* BaPt$_{3}$ intermetallic (space group R$\bar{3}$m): PBEsol bulk modulus B$_{0}$ 87 GPa
* BaAs3 (space group P21/c): rMS-RPBEl (remark: doubtful) effective mass of electrons 0.64 m0
* Mn$_{6}$O$_{5}$F$_{7}$ (space group P1): r2SCAN+U net spin moment 0.00 μB per atom
* Mg2HfO4 (space group C2/m), holes: HSE06 + SOC largest ratio of power factor to scattering time at room temperature 8.9 ×10¹⁰ W/(m K² s), largest ratio of power factor to scattering time at 600 K 34 ×10¹⁰ W/(m K² s), largest ratio of power factor to scattering time at 900 K 55 ×10¹⁰ W/(m K² s)
* CrSb2F (space group I4/mmm): r2SCAN principal EFG component V$_{zz}$ at the Cr site -2.45 ×10²¹ V/m², asymmetry parameter of the electric field gradient at Cr 0.00, magnitude of the Cr quadrupole coupling constant 8.87 MHz, max. NQR freq. (Cr) 4.44 MHz, principal EFG component V$_{zz}$ at the Sb site -6.65 ×10²¹ V/m², asymmetry parameter of the electric field gradient at Sb 0.00
* CsPbGeO$_{3}$F (space group P$\bar{6}$m2): HSE06 calculated minimum direct band gap 4.426 eV
* manganese iron silicide MnFeSi$_{2}$ (space group Fm$\bar{3}$m): PET-OMat-S (machine-learned potential) volume 10.7 Å3/atom
* MnCo2GaN (space group P4/mmm): r2SCAN interband ε$_{2}$ averaged over 800–2500 nm 27
* La$_{2}$SiO$_{4}$(CN$_{2}$) (space group P2$_{1}$/c): r2SCAN RMS atomic displacement (La, a axis, 298 K) 0.076 Å, rms displacement of La along the b axis at 298 K 0.078 Å, 298 K rms displacement ⟨u_c²⟩^(1/2) of lanthanum atoms 0.078 Å, RMS atomic displacement (Si, a axis, 298 K) 0.070 Å, rms displacement of Si along the b axis at 298 K 0.069 Å, 298 K rms displacement ⟨u_c²⟩^(1/2) of silicon atoms 0.073 Å
* barium iridium oxide Ba$_{4}$Ir$_{6}$O$_{19}$ (space group I23): r2SCAN E$_{f}$ -1.57 eV per atom
* Cs2IrF6 (space group P-3m1): r2SCAN mean Bader basin volume V$_{Bader}$ of Cs 32.9 Å3, mean Bader basin volume V$_{Bader}$ of Ir 12.1 Å3, mean Bader basin volume V$_{Bader}$ of F 15.1 Å3
* CaIrO3-type magnesium metagermanate, +1.5% strain applied along the [010] axis: r2SCAN static dielectric constant ε$_{0}$ 22.4 [expt.: unstrained MgGeO3 (Pbca): static permittivity = 6.8 (polycrystal, microwave dielectric measurement)]
* yttrium scandium oxide Y$_{3}$ScO$_{6}$ (space group R$\bar{3}$): r2SCAN thermal pressure coefficient along the a axis at room temperature 3.1 MPa/K, b-axis thermal pressure coefficient at room temperature 3.1 MPa/K, thermal pressure coefficient along the c axis at room temperature 2.7 MPa/K
* calcium bismuth oxide CaBi$_{2}$O$_{4}$ (space group Imma), conduction electrons: HSE06 + SOC thermopower at 900 K for a doping level of 1e+18 cm⁻³ -706 μV/K, thermopower at 900 K for a doping level of 1e+19 cm⁻³ -508 μV/K, thermopower at 900 K for a doping level of 1e+20 cm⁻³ -312 μV/K, thermopower at 900 K for a doping level of 1e+21 cm⁻³ -128 μV/K
* InAlSeS$_{2}$ (space group Cmc2$_{1}$): r2SCAN powder SHG coefficient 8.69 pm/V, max. d$_{SHG}$ (all polarizations parallel) 13.0 pm/V, Miller's ratio 0.075 pm/V
* barium zirconium tungsten oxide Ba$_{2}$ZrWO$_{6}$ (space group I4/mmm): r2SCAN+U bulk modulus B$_{0}$ 173 GPa
* Ba2Sr3Al5Ge (space group P-6m2): r2SCAN (remark: metallic, and in good metals electrons carry most of the heat) B/G 1.64, longitudinal wave speed c$_{L}$ 4.15 km s⁻¹, shear sound velocity 2.41 km s⁻¹, Debye velocity 2.67 km s⁻¹, T$_{Debye}$ 258 K, theoretical minimum κ$_{L}$ 0.52 W/mK
* lanthanum ruthenium iodide La$_{3}$RuI$_{3}$ (space group P2$_{1}$/m): r2SCAN+rVV10 real part of the dielectric function at 633 nm 6.6, dielectric loss factor ε″ at 633 nm wavelength 4.6
* lithium tungsten manganese hydride Li$_{4}$W$_{2}$Mn$_{3}$H$_{18}$ (space group Imm2): r2SCAN E$_{f}$ -0.07 eV per atom
* TaW$_{2}$ intermetallic (space group I4/mmm): r2SCAN E$_{f}$ -0.12 eV per atom
* AgCuCdSiSe$_{4}$ (space group I$\bar{4}$): r2SCAN B/G 3.09, longitudinal wave speed c$_{L}$ 4.00 km s⁻¹, shear sound velocity 1.90 km s⁻¹, Debye velocity 2.14 km s⁻¹, T$_{Debye}$ 221 K, theoretical minimum κ$_{L}$ 0.52 W/mK
* indium aluminum arsenide In$_{3}$AlAs$_{4}$ (space group Pm): CHGNet 0.3.0 (machine-learned potential) frequency of the lowest Γ-point optical mode (negative values denote imaginary frequencies) 24.69 cm-1
* zinc blende GeSi, palladium interstitial (Pd$_{\mathrm{i}}$), at the chemical potential limit most favorable to the defect: r2SCAN with HSE06 band edges (remark: further charges may be stable) defect formation energy of the +2 charge state for E$_{F}$ at the valence band edge 2.33 eV, defect formation energy of the +1 charge state for E$_{F}$ at the valence band edge 2.10 eV, defect formation energy of the 0 charge state for E$_{F}$ at the valence band edge 1.98 eV
* BiMn$_{2}$O$_{2}$(AsO$_{4}$) (space group Pnma): r2SCAN+U volume 14.0 Å3/atom
* Ag3PSe4 (space group Pmn21): r2SCAN shifted to the HSE06 gap refractive index along the a axis at 589 nm 3.06, refractive index n$_{b}$ at 589 nm 3.28, index of refraction for c-polarized light (589 nm) 3.26
* La2Ru2Cu (space group C2/c): r2SCAN unscreened Drude ħω_p 2.34 eV, lowest principal unscreened plasma frequency 1.53 eV, lowest-energy plasmon 10.83 eV, solar absorptance α$_{s}$ (opaque) 41 %, luminous transmittance T$_{lum}$ for a 10 nm thin film 17 %, hyperbolic bandwidth 0.00 eV
* amorphous Ge0.7Y0.3O1.85 on GaN: r2SCAN with hybrid band edges (remark: a learned potential made the glass) hole tunneling barrier 1.541 eV
* Sc(SeO3)Cl (space group Pnma): r2SCAN+rVV10 E$_{f}$ -2.16 eV per atom
* TlGaZrCl6 (space group P-31c): r2SCAN+rVV10 distance between the nearest zirconium and chlorine atoms 2.48 Å, distance between the nearest gallium and chlorine atoms 2.93 Å, distance between the nearest thallium and chlorine atoms 3.14 Å
* strontium lanthanum tungsten oxide Sr$_{2}$LaWO$_{6}$ (space group P$\bar{1}$): r2SCAN+U La 5d orbital occupancy per atom 1.3, centroid of the occupied La 5d PDOS (E$_{VBM}$ = 0) -4.63 eV, La 4f orbital occupancy per atom 0.3, centroid of the occupied La 4f PDOS (E$_{VBM}$ = 0) -3.58 eV, W 5d orbital occupancy per atom 3.2, centroid of the occupied W 5d PDOS (E$_{VBM}$ = 0) -5.30 eV
* Sn2Pb3SeTe4 (space group R3m): r2SCAN+rVV10 calculated minimum direct band gap 0.485 eV
* V4GaSnC2 (space group P-6m2): r2SCAN bulk modulus B$_{0}$ 165 GPa